Computed values

At the DFT-r2SCAN level, rhombohedral KEuO$_2$ (potassium europium oxide) (space group R$\bar{3}$m, no. 166) shows a formation energy of -2.6 eV/atom. At the r2SCAN+D4 level, monoclinic Au$_2$TeS (space group Cm, no. 8) shows a formation energy of -0.1 eV/atom. According to DFT-PBE, cubic Na$_4$Br$_3$F (space group Pm$\bar{3}$m, no. 221) has a formation energy of -1.8 eV/atom. When PdTe (P63/mmc) is measured, the formation enthalpy is -39 kJ/mol, or -0.2 eV/atom (298 K). According to DFT-r2SCAN, kotulskite (PdTe) has a formation energy of -0.4 eV/atom. At the LAK level, cubic Mg-In-Nb compound MgInNb$_6$ (space group Pm$\bar{3}$, no. 200) (1/1 superlattice) (remark: doubtful: it includes the strain energy of another functional's geometry) shows a formation energy of 0.1 eV/atom. According to DFT-r2SCAN, tetragonal KMn$_4$Sb$_3$ (potassium manganese antimonide) (space group P4/mmm, no. 123) has a formation energy of -0.3 eV/atom. According to DFT-r2SCAN, Ag4TeSeS6 (space group Cm) has a formation energy of 0.0 eV/atom. At the DFT-r2SCAN level, CsAlF4 (space group I41/a) shows a formation energy of -3.6 eV/atom. According to DFT-r2SCAN, tetragonal Ba$_4$PdH$_2$F$_6$ (space group I4/mmm, no. 139) has a formation energy of -3.1 eV/atom. At the DFT-r2SCAN level, monoclinic LiLuMgN$_2$ (lithium lutetium magnesium nitride) (space group P2/m, no. 10) shows a formation energy of -1.2 eV/atom. Experimentally, K2SnBr6 (P21/c) has a formation enthalpy of -1214 kJ/mol (at 298 K, by solution calorimetry). According to DFT-PBE, K2SnBr6 (space group P21/c) has a formation energy of -1.2 eV/atom. According to r2SCAN+U, cubic CaCu$_3$Ti$_4$O$_{12}$ (calcium copper titanium oxide) (space group Im$\bar{3}$, no. 204) has a formation energy of -2.6 eV/atom. According to DFT-r2SCAN, cubic Li-Yb-In compound Li$_2$YbIn (space group Fm$\bar{3}$m, no. 225) has a formation energy of -0.3 eV/atom. At the DFT-PBEsol level, cubic LiBeGe (lithium beryllium germanide) (space group F$\bar{4}$3m, no. 216) shows a formation energy of 0.0 eV/atom. At the DFT-r2SCAN level, monoclinic Hg(HF)(AsF$_6$)$_2$ (space group P2$_1$/c, no. 14) shows a formation energy of -2.1 eV/atom. Experimentally, NbC (Fm-3m) has a formation enthalpy of -140.7 kJ/mol, or -0.7291 eV/atom (298 K). According to PET-OMat-S (machine-learned potential), orthorhombic NbC (niobium carbide) (space group Cmcm, no. 63) has a formation energy of -0.2 eV/atom. At the DFT-PBE level, PrCo4B (space group P6/mmm) shows a formation energy of -0.2 eV/atom. At the DFT-PBE level, hexagonal YCdGe (yttrium cadmium germanide) (space group P6$_3$/mmc, no. 194) shows a formation energy of -0.5 eV/atom. As measured, NaAlSiO4 (P63) has a formation enthalpy of -3.0915 eV/atom (nepheline, 298 K). At the DFT-r2SCAN level, nepheline (NaAlSiO$_4$) shows a formation energy of -3.0 eV/atom. At the DFT-r2SCAN level, cubic Lu$_4$Rh$_7$As$_6$ (lutetium rhodium arsenide) (space group Im$\bar{3}$m, no. 229) shows a formation energy of -1.1 eV/atom. According to DFT (LDA), Ti$_2$InN MAX phase (remark: doubtful: it includes the strain energy of another functional's geometry) has a formation energy of -1.4 eV/atom. In experiments on AuSe (C2/m), the formation enthalpy is -7.95 kJ/mol (powder, 298.15 K, Knudsen effusion vapour pressure). According to vdW-DF-cx, orthorhombic AuSe (gold selenide) (space group Fmmm, no. 69) has a formation energy of 0.0 eV/atom. At the DFT-PBE level, rhombohedral Sc$_2$InYN$_4$ (scandium indium yttrium nitride) (space group R$\bar{3}$m, no. 166) shows a formation energy of -1.5 eV/atom. In the lab, AlCu3 (phase not stated) shows a formation enthalpy of -16.8 kcal/mol (298 K). At the DFT-PBE level, AlCu3 (space group P-6m2) shows a formation energy of -0.1 eV/atom. According to r2SCAN+rVV10, monoclinic K$_4$O(O$_2$) (space group C2/m, no. 12) has a formation energy of -1.2 eV/atom. When CaSi2 (C12, R-3m) is measured, the formation enthalpy is -151 kJ/mol (298 K). At the PET-OMAD-S (machine-learned potential) level, tetragonal CaSi$_2$ shows a formation energy of -0.4 eV/atom. According to r2SCAN+rVV10, ScSn3F9 (space group R-3) has a formation energy of -3.0 eV/atom. According to rev-vdW-DF2, orthorhombic LiGaBr$_4$ (lithium gallium bromide) (space group Cmcm, no. 63) has a formation energy of -1.1 eV/atom. At the r2SCAN+rVV10 level, triclinic Tl$_2$Se$_3$(PF$_6$)$_2$ (space group P1, no. 1) shows a formation energy of -2.3 eV/atom. At the vdW-DF3-opt2 level, Ta2SeS5 (space group P21/m) shows a formation energy of -0.9 eV/atom. At the DFT-PBE level, orthorhombic Co-In compound CoIn$_2$ (space group Fddd, no. 70) shows a formation energy of 0.0 eV/atom. At the r2SCAN+rVV10 level, monoclinic RhTeCl (space group C2/m, no. 12) shows a formation energy of -0.7 eV/atom.